Calculated properties

Calculations on In6NP4As (space group P3m1) (at 2 GPa) with DFT-HSE06 yield a volume per atom of 24 Å^3/atom.
Calculations on Ca₄Au₁₀In₃ intermetallic (space group Cmce, No. 64) with DFT-r2SCAN yield a N_3d(EF) of Ca in states/(eV·Ca atom) of 0.25, a N_5d(EF) of Au in states/(eV·Au atom) of 0.053, a N_5s(EF) of In in states/(eV·In atom) of 0.075 and a N_5p(EF) of In in states/(eV·In atom) of 0.51.
Calculations on LaZrPd2 (space group P4/mmm) with rev-vdW-DF2 yield a near-Fermi-level density of states (DOS, window half-width ≈ 0.2 eV) of 1.031 states/eV per atom.
Calculations on rubidium plutonium oxide (Rb₂Pu₂O₇) (space group Imma, No. 74) with r²SCAN+U yield a ΔEf of -2.5 eV/atom.
When ZnF2 (P42/mnm) is measured, the volume is 11.56 Å³/atom (diffraction). Calculations on rutile ZnF2 (space group P42/mnm) with BEEF-vdW yield a volume per atom of 12 Å^3/atom.
Calculations on dhcp La (space group P63/mmc) with r²SCAN0 yield a μ_spin(La) of 0.00 Bohr magnetons.
With r²SCAN+U, we obtain for calcium iron oxide (Ca₂Fe₂O₇) (space group Imma, No. 74) a resistivity × MFP, worst axis of 95.2 ×10⁻¹⁶ Ω m².
With DFT-HSE06, we obtain for the (100) surface plane of europium cobalt germanide (EuCoGe₃) (space group I4mm, No. 107) (4.2 Å slab) (remark: doubtful) a magnetization M of 1.8 μB per atom.
With DFT-r2SCAN, we obtain for CaLa₂PdIn₃Ge₂ (space group Amm2, No. 38) an average Ca Bader charge of 1.38 e, an average La Bader charge of 1.41 e, an average Pd Bader charge of -1.12 e, an average In Bader charge of -0.11 e and an average Ge Bader charge of -1.38 e.
Calculations on Hf₂Zr₂CN₃ (space group Cmmm, No. 65) with MACE-MPA-0 (machine-learned potential) yield an incompressibility of 265 GPa.
With r²SCAN with spin–orbit coupling, we obtain for electrons in Ca2N2F (space group C2/c) (remark: The undoped crystal's own electrons and holes change the coefficient by 10 μV/K or more up to 10²¹ per cm³ at 300 K, up to 10²¹ at 600 K and up to 10²¹ at 900 K, and the second set's often at heavier doping and lower temperature too. Those values, of which some even have their sign reversed, hang on the overlap, and on giving electrons and holes the same relaxation time. r2SCAN can close a real gap. HSE06 gives these bands no gap) a S at carrier concentration 1e+18 cm⁻³ and T = 600 K of -2 μV/K, a S at carrier concentration 1e+19 cm⁻³ and T = 600 K of -2 μV/K, a S at carrier concentration 1e+20 cm⁻³ and T = 600 K of -1 μV/K and a S at carrier concentration 1e+21 cm⁻³ and T = 600 K of 3 μV/K.
With r²SCAN with HSE06 band edges, we obtain for the W self-interstitial in scheelite SrWO₄ (remark: further charges may be stable) an unpaired electron count at charge +4 of 0.00, an unpaired electron count at charge +3 of 1, an unpaired electron count at charge +2 of 0.00, an unpaired electron count at charge +1 of 1 and an unpaired electron count at charge 0 of 0.00.
Calculations on Ca2Zr2BiSb (space group P4mm) with r²SCAN+rVV10 yield a lightness in the CIE L*a*b* color space of 66, a CIELAB a* of 0.00, a b* coordinate in CIELAB colour space of -5 and a CIELAB chroma C* of 5.
Calculations on CrRu4Al3 (space group I4/mmm) with DFT-r2SCAN yield a ΔEf of -0.5 eV/atom.
Calculations on Sr₃Ca₃CoCu₂Al₃ (space group Cm, No. 8) with HSE12 yield a near-Fermi-level density of states (DOS, window half-width ≈ 0.4 eV) of 0.633 states/eV per atom and a ΔH_mix relative to SrCaCuAl (R3m) and SrCaCoAl (R3m) of 1.012 meV per atom.
With r²SCAN with HSE06 band edges, we obtain for an In-on-Zn antisite in copper zinc indium selenide (CuZn₂InSe₄) (space group I-42m, No. 121) a (+/0) CTL above the VBM of 1.42 eV and a (+/0) CTL below the CBM of 0.01 eV.
Calculations on ScPdCu (space group I4mm) with DFT-r2SCAN yield an average Sc Bader charge of 1.58 e, an average Pd Bader charge of -1.08 e and an average Cu Bader charge of -0.50 e.
Calculations on AlIn₃PAsSb₂ (space group Cm, No. 8) with MACE-MPA-0 (machine-learned potential) yield a polycrystalline shear modulus in the Voigt-Reuss-Hill approximation of 21.61 GPa, an E_VRH of 56.87 GPa, a highest Gamma-point phonon wavenumber of the calculated cell of 371.9 1/cm, a ΔH_mix relative to In₄PAsSb₂ (I-42m) and Al₄PAsSb₂ (I-42m) of -2.624 meV per atom, a Poisson's ratio (Hill) of 0.316 and an empirical-model Hv of 3.263 GPa.
Calculations on Zr2AsTe2 (space group R-3m) with r²SCAN+rVV10 yield an electric field gradient (EFG) Vzz at zirconium nuclei of -2.51 ×10²¹ V/m², an asymmetry parameter of the electric field gradient at Zr of 0.00, a magnitude of CQ(Zr) of 10.7 MHz, a highest-frequency Zr NQR line of 3.21 MHz, an electric field gradient (EFG) Vzz at arsenic nuclei of -1.42 ×10²¹ V/m² and an asymmetry parameter of the electric field gradient at As of 0.00.
With DFT-r2SCAN, we obtain for Ag₅IO₆ (space group R-3c, No. 167) an electric field gradient (EFG) Vzz at iodine nuclei of -1.44 ×10²¹ V/m², an asymmetry parameter of the electric field gradient at I of 0.00, a magnitude of CQ(I) of 24.0 MHz, a highest-frequency I NQR line of 7.19 MHz, an electric field gradient (EFG) Vzz at oxygen nuclei of 13.4 ×10²¹ V/m² and an asymmetry parameter of the electric field gradient at O of 0.43.
Calculations on stillwellite (CeSiBO₅) (space group P3₁, No. 144) with DFT-HSE06 yield a calculated band gap of 4.7 eV.
With mTASK, we obtain for GaAl2B2As5 (space group R3m) a calculated Eg^dir of 0.870 eV.
Experiment gives Cr2O3 (R-3c) a surface electron affinity of 3.93 eV. Calculations on the (010) surface of Cr2O3 (space group Immm) (3.9 Å film) with DFT-PBEsol (remark: not the ground state) yield a surface electron affinity χ of 3.7 eV.
Calculations on ZnSnAsP (space group R3m, No. 160) (at 300 kelvin) with DFT-r2SCAN yield a 100 × F_cubic/F_harmonic at classical thermal displacements of 17, a % of heat-carrying phonon scattering from 4ph processes of 15 and a percent of lattice heat conduction due to interband phonon tunneling of 0.00.
With r²SCAN+rVV10, we obtain for RaHCl (space group P4/nmm, No. 129) a ΔEf of -1.8 eV/atom.
Calculations on the (010) surface of BaAu2GeS4 (space group C2221) (ending in Ba over 2 S, from the bulk band edges) with DFT-r2SCAN yield a surface ionization energy of 4.2 eV.
With DFT-r2SCAN, we obtain for calcium silver germanide (CaAg₂Ge) (space group P4/nmm, No. 129) an electric field gradient (EFG) Vzz at calcium nuclei of 0.96 ×10²¹ V/m², an asymmetry parameter of the electric field gradient at Ca of 0.00, a magnitude of CQ(Ca) of 0.950 MHz, a highest-frequency Ca NQR line of 0.204 MHz, an electric field gradient (EFG) Vzz at silver nuclei of -15.6 ×10²¹ V/m² and an asymmetry parameter of the electric field gradient at Ag of 0.49.
With MS-PBEl, we obtain for Cd incorporated on the Fe sublattice in B2 CoFe (1-in-16 replacement) a near-Fermi-level density of states (DOS, window half-width ≈ 0.4 eV) of 0.448 states/eV per atom, a DOS spin polarization near EF of -33.04 %, a total magnetization of the cell of 71.88 Bohr magnetons and a largest on-site spin moment of 2.968 Bohr magnetons.
With DFT-PBEsol, we obtain for CePt (space group Pm-3m) a mass density of 12.92 g cm⁻³, a ⟨dNN⟩ of 3.036 Å, a unit-cell parameter a of 3.506 Å and a minimum Pt–neighbor distance d_min of 3.036 Å.
Calculations on SnGeMoO₆ (space group P4₂nm, No. 102) (at 300 kelvin) with DFT-r2SCAN yield a lattice thermal conductivity (kL) of 11 W m-1 K-1, a κL (isotopically pure) of 11 W m-1 K-1, a κL at 100 nm grain size of 7.5 W m-1 K-1, a lattice thermal diffusivity αL of 3.9 mm²/s, a heat capacity at constant volume (Cv) of 2.80 MJ/(m³ K) and a heat-capacity-weighted mean anharmonic linewidth relative to frequency (%) of 1.8.
Calculations on LaRhZn₃ intermetallic (space group P2₁/m, No. 11) with DFT-r2SCAN yield a lightness in the CIE L*a*b* color space of 79, a CIELAB a* of 0.00, a b* coordinate in CIELAB colour space of 2 and a CIELAB chroma C* of 2.
Calculations on zirconium tantalum tin telluride (ZrTaSnTe₆) (space group P3m1, No. 156) with HSE12s+SOC yield a near-Fermi-level density of states (DOS, window half-width ≈ 0.2 eV) of 0.369 states/eV per atom.